Simulation summary

* Pd2Cu3Ag in P4/mmm: r2SCAN meta-GGA bulk modulus K 155 GPa
* CaCr2B6 in Immm: r2SCAN meta-GGA bulk modulus K 186 GPa
* V4RuRh4 in I4/mmm: r2SCAN meta-GGA bulk modulus K 230 GPa
* K3BaNb2As4 in Cm: r2SCAN meta-GGA bulk modulus K 30 GPa
* Ga6P4AsSb in P3m1: GFN1-xTB (tight binding) bulk modulus K 64 GPa
* Co2Rh4Be3Al2 in I4mm: r2SCAN meta-GGA bulk modulus K 207 GPa
* NbPdS2 in R-3m: PET-OMat-S (machine-learned potential) bulk modulus K 97 GPa
* RuCuGaAl in F-43m: HSE06 hybrid DFT bulk modulus K 173 GPa
* SrMg16Al12 in I-43m: r2SCAN meta-GGA bulk modulus K 53 GPa
* LuAg2 in I4/mmm: r2SCAN+rVV10 bulk modulus K 98 GPa
* La2ZrN2S2 in I4/mmm: r2SCAN meta-GGA bulk modulus K 118 GPa
* elpasolite-type Rb2NaAlF6: r2SCAN meta-GGA bulk modulus K 50 GPa
* Zr3TiSe8 in Cm: MACE-MPA-0 (machine-learned potential) bulk modulus K 48 GPa
* La2Au2Al in C2/m: r2SCAN meta-GGA bulk modulus K 71 GPa
* Mo2TeSe3 in P-6m2: r2SCAN+rVV10 bulk modulus K 48 GPa
* TaFe4Ga in F-43m: r2SCAN meta-GGA bulk modulus K 159 GPa
* AgSbSe3 in C2/m: r2SCAN+rVV10 bulk modulus K 37 GPa
* InAl3Sb4 in Pmc21: r2SCAN meta-GGA bulk modulus K 53 GPa
* Tl5V3Cl12 in P-62m: r2SCAN+U+rVV10 bulk modulus K 29 GPa
* Gd4PbSb2 in I-42d: r2SCAN+rVV10 bulk modulus K 66 GPa
* D019 WIr3 in P63/mmc: DFT (PBEsol) bulk modulus K 387 GPa
* SrGa2(SeO3)4 in P-1: r2SCAN meta-GGA bulk modulus K 61 GPa
* ZrSnS3 in Pnma: r2SCAN+rVV10 bulk modulus K 33 GPa
* C14H13NO6Zn in P-1: r2SCAN+rVV10 bulk modulus K 27 GPa
* Fe2MoO6 in Aea2: r2SCAN+U bulk modulus K 107 GPa
* WNi4 in R-3m: DFT (PBEsol) bulk modulus K 231 GPa
* KMgBO3 in P213: r2SCAN meta-GGA bulk modulus K 62 GPa
* CdI2-type cobalt(II) bromide: PBE0 bulk modulus K 10 GPa; vs experiment: bulk modulus = 24.9 GPa
* CaLaPd6B in F-43m: r2SCAN meta-GGA bulk modulus K 128 GPa
* magnesium titanate perovskite in Pnma: r2SCAN meta-GGA bulk modulus K 201 GPa; vs experiment: MgTiO3 (R-3): bulk modulus = 161 GPa (single crystal, high-pressure single-crystal X-ray diffraction)
* Ba3Mn2O8 (barium manganate(V)) in R-3m: r2SCAN+U bulk modulus K 79 GPa
* CuPt2O4 in I41/a: r2SCAN+U bulk modulus K 113 GPa